The (B_{Mg} + B_{Mg}) complex in MgO (magnesium monoxide) was studied in r2SCAN, where its transition level (+2/0) above Ev equals 2.89 eV and its acceptor level (0/−1) above Ev equals 5.41 eV.
Within r2SCAN, a (10-10) slab of hexagonal In3PtIrTi3 (P-6) (top layer TiIn, then In and Ir) is found to have a WF of 4.08 eV.
orthorhombic InPd9La2 (Cmmm) was studied in r2SCAN, where its unscreened Drude ħω_p equals 3.64 eV, its minimum unscreened plasma energy over polarizations equals 3.21 eV, its first (lowest) plasmon energy equals 9.35 eV, its localised surface plasmon Q factor (−ε1/ε2) for 633 nm light equals 0.21, its solar absorptance αs (opaque) equals 40 % and its fraction of daylight transmitted by a 10-nm-thick film equals 23 %.
Within r2SCAN, rhombohedral ZnCo4Hf3 (R-3m) is found to have a minimum Hf–Co interatomic distance of 2.59 angstrom and a minimum Co–Zn interatomic distance of 2.68 angstrom.
hexagonal ZnCaOSe (P63mc) was studied in r2SCAN, where its bulk modulus divided by modulus of rigidity equals 2.06, its longitudinal acoustic velocity equals 5.05 km/s, its transverse wave speed cT equals 2.74 km/s, its Debye velocity equals 3.06 km/s, its Debye temperature θD equals 343 K and its theoretical minimum κL equals 0.83 W m-1 K-1.
Within r2SCAN, RuSeS (P213) (at 300 K) is found to have a heat-carrier mean free path (median) of 92 nm, a median phonon group velocity (heat-carrying modes) of 3.6 km/s and a median relaxation time τ of the heat carriers of 22 ps.
Within r2SCAN, tetragonal Ag4RhLa5 (P4/mmm) is found to have a calculated bandgap of 0.00 eV.
Within r2SCAN, hexagonal Rh2MgBa3O9 (P63/mmc) (remark: may be too low, without LO-TO splitting) is found to have a highest lattice vibrational frequency of 727 cm⁻¹.
Mg4ZnSe5 (R3m) (+1.5% uniaxial strain along [1-100]) was studied in HSE06, where its mean transverse normal strain equals -0.478 %.
triclinic C9H11N3O3S2 (P-1) was studied in r2SCAN+rVV10 shifted to the HSE06 gap, where its refractive index at 589 nm in a direction 31° from the b axis equals 1.61, its RI at 589 nm (35° from the c axis) equals 1.91 and its index of refraction at 47° to the a-axis for a wavelength of 589 nm equals 2.04.
Within r2SCAN, Na2Cu2ThS4 (C2/m) is found to have a mean energy of the filled sulfur 3p states measured from the valence band edge of -3.30 eV.
Within r2SCAN+rVV10, melt-quenched amorphous (In2O3)0.493(ZnO)0.507 (remark: a learned potential made the glass) is found to have a Cahill minimum lattice thermal conductivity at 300 K of 0.85 W m-1 K-1, a high-temperature k_min from the Cahill model of 0.94 W m-1 K-1, a longitudinal sound velocity of 4.76 km/s and a transverse sound velocity vt of 2.34 km/s.
Within r2SCAN, a (001) slab of orthorhombic GaCoMgO4 (Imma) (remark: with the H2O split) is found to have a H2O adsorption energy at a metal or metalloid cation site of -1.58 eV and a cation-site adsorption energy of CO relative to that of H2O of 0.15 eV.
C6H9N3S3 (P63/m) was studied in r2SCAN+rVV10, where its mean C on-site force constant equals 723 N/m, its mean H on-site force constant equals 225 N/m, its mean N on-site force constant equals 565 N/m and its mean S on-site force constant equals 306 N/m.
orthorhombic Zn4AuIr2 (Cmmm) was studied in PBEsol, where its V/N equals 15.1 Å3/atom.
Ti3FeCo2 (P4/mmm) was studied in r2SCAN, where its 11 component of the elastic stiffness tensor in Voigt notation equals 272 GPa, its 12 component of the elastic stiffness tensor in Voigt notation equals 85.6 GPa, its 13 component of the elastic stiffness tensor in Voigt notation equals 87.2 GPa, its 33 component of the elastic stiffness tensor in Voigt notation equals 281 GPa, its 44 component of the elastic stiffness tensor in Voigt notation equals 84.4 GPa and its 66 component of the elastic stiffness tensor in Voigt notation equals 84.9 GPa.
rhombohedral Pt3CoO8 (R-3m) (300 K) was studied in r2SCAN+rVV10, where its frequency below which phonons contribute 50% of κL equals 83 cm⁻¹ and its frequency below which phonons contribute 90% of κL equals 181 cm⁻¹.
Within r2SCAN, a (010) slab of monoclinic VThO3N (C2/m) is found to have a surface energy per unit area of 0.72 J m-2.
Within r2SCAN, orthorhombic ordered Ta0.5Nb0.5 (Cmmm) is found to have a minimum Ta–Nb interatomic distance of 2.86 angstrom.
Cu2CdSnTe4 (I-42m) was studied in GW (G₀W₀@r2SCAN), where its calculated bandgap equals 0.29 eV.
In2Ga4P3Bi3 (P3m1) was studied in PET-OMat-S (machine-learned potential), where its lowest ω_opt(Γ) (< 0 if imaginary) equals 16.88 cm⁻¹.
Within r2SCAN+rVV10 shifted to the HSE06 gap, tetragonal CdS (cadmium monosulfide) (I4/m) is found to have a calculated absorption onset energy minus bandgap of 0.09 eV, an absorption threshold for vertical transitions at α = 10 μm⁻¹ of 3.42 eV, an absorption coefficient at 589 nm from direct transitions of 0.00 per μm and an ideal solar conversion efficiency of a 0.5 micron thick PV cell without phonon-assisted absorption of 13.5 %.
Within r2SCAN, ZnInCrS4 (Imma) (at 300 K) is found to have a size of cubic forces relative to harmonic forces in per cent for classical thermal motion of 18, a percentage contribution of four-phonon processes to the scattering of heat-carrying phonons of 6 and a wave-like tunneling share of κL in percent of 3.
Within HSE06+D3, cotunnite (PbCl2) (Pnma) is found to have a V/N of 25.5 Å3/atom. When PbCl2 (Pnma) is measured, the volume is 25.91 Å³/atom (diffraction).